Calculated properties

* Sr2RhCd (Fm-3m): DFT-r2SCAN cell volume per atom 27 Å3/atom
* tetragonal Sr2GeSiN4 (I-4, tetragonal): PET-OMAD-S+D3(BJ) (machine-learned potential) cell volume per atom 13 Å3/atom
* monoclinic Eu3(SeO3)2Cl2 (C2, monoclinic): DFT-r2SCAN cell volume per atom 18 Å3/atom
* La2Au2Ga (P4/mbm): DFT-r2SCAN cell volume per atom 26 Å3/atom
* hexagonal Co7Pd (P-6m2, hexagonal), under biaxial strain of +0.5% in the (10-10) plane: MACE-MPA-0 (machine-learned potential) cell volume per atom 12 Å3/atom
* hexagonal PtNi5 (P-6m2, hexagonal): HSEsol (remark: doubtful) cell volume per atom 12 Å3/atom
* trigonal Cs3RbCd2F9 (P-3m1, trigonal): DFT-r2SCAN cell volume per atom 20 Å3/atom
* tetragonal RuBi4I2 (I4/m, tetragonal): r2SCAN+D3(BJ) cell volume per atom 34 Å3/atom
* tetragonal ScRuZn (I4mm, tetragonal): DFT-r2SCAN cell volume per atom 16 Å3/atom
* orthorhombic RbSr2RuO5 (Immm, orthorhombic): DFT-r2SCAN cell volume per atom 15 Å3/atom
* trigonal Cd5HgS5Te (P3m1, trigonal): DFT-PBEsol cell volume per atom 26 Å3/atom
* zinc-blende CdSe (F-43m): bond-order (force field) cell volume per atom 28 Å3/atom; vs measured: CdSe (P63mc): volume 28.05 Å³/atom (diffraction)